Formula, Space group, Case, Method, Remark, Result, observed
CdBa2F6, "I4/mmm, #139", -, HSE06, -, calculated direct band gap 6.962 eV, -
KSiH3, "P21/m, #11", -, HSE06, -, calculated direct band gap 3.057 eV, -
InSeI, "P3m1, #156", -, HSEsol, -, calculated direct band gap 2.429 eV, -
ordered In0.5Al0.5Sb, "R3m, #160", "(0001) biaxial strain, ε = -1%", HSE06, -, calculated direct band gap 1.013 eV, -
MgSiO3, "C2/m, #12", -, r2SCANh, -, calculated direct band gap 6.724 eV, "MgSiO3 (enstatite, Pbca): band gap = 8.8 eV (300 K, normal-incidence specular reflectance)"
BaSrAgBi, F-43m, -, HLE16, -, calculated direct band gap 0.698 eV, -
ZnAg2SiO4, "Pc, #7", uniaxial [001] strain of +1%, SG4, -, calculated direct band gap 0.645 eV, -
ordered LaSe0.75S0.25At, "Cm, #8", -, LDA, -, calculated direct band gap 2.325 eV, -
LiNaCsAs, "R3m, #160", -, HSE06, -, calculated direct band gap 0.604 eV, -
ordered Ca2ZnSb0.5As0.5Bi, "Cm, #8", -, PBE0, -, calculated direct band gap 1.347 eV, -
rutile GeO2, P42/mnm, +1% uniaxial strain along [001], QSGW, -, calculated direct band gap 5.148 eV, "unstrained GeO2 (rutile, P42/mnm): band gap = 4.68 eV (10 K, optical absorption)"
ordered Mg0.25Hg0.75S0.5Se0.5, "R3m, #160", -, mBJ, -, calculated direct band gap 0.636 eV, -
In3Hg2Ag3Se8, "P-4, #81", -, TASK, -, calculated direct band gap 0.669 eV, -
HgPbSe2, "P-3m1, #164", -, mTASK, doubtful: the gap is so narrow that the bands may be crossed or inverted, calculated direct band gap 1.003 eV, -
wurtzite MgSe, P63mc, -0.75% uniaxial strain along [11-20], MN15, -, "calculated direct band gap 4.739 eV; energy difference ΔE with respect to the unstrained lattice 0.213 meV/atom; σ (uniaxial, tension positive) -0.327 GPa", "unstrained MgSe (zincblende, F-43m): band gap = 4.0 eV"
SiC, P3m1, +1% biaxial strain in the (11-20) plane, r2SCAN50, -, calculated direct band gap 6.554 eV, "unstrained SiC (cubic, F-43m): smallest direct gap = 6.0 eV (300 K)"